compound, symmetry, case, measured, method, magnetization M [μB/atom]
NiCo5, "P-62m, no. 189", -, -, r²SCAN, 1.58
NpU3Na4N8, "R-3m, no. 166", -, -, r²SCAN, 0.31
Sn3RhF3, "R-3c, no. 167", -, -, r²SCAN+rVV10, 0.00
CuCo, "P4/nmm, no. 129", under 10 GPa pressure, -, WC, 0.74
full-Heusler GaCo2Fe, -, -, saturation moment per atom 1.292 μB, r²SCAN+rVV10, 1.28
TiAg2F6, "P42/mnm, no. 136", -, -, r²SCAN, 0.00
CrYO3, "R-3c, no. 167", -, -, r²SCAN+U, 0.00
Np3(SH)S5, Cmc21, -, -, r²SCAN, 1.00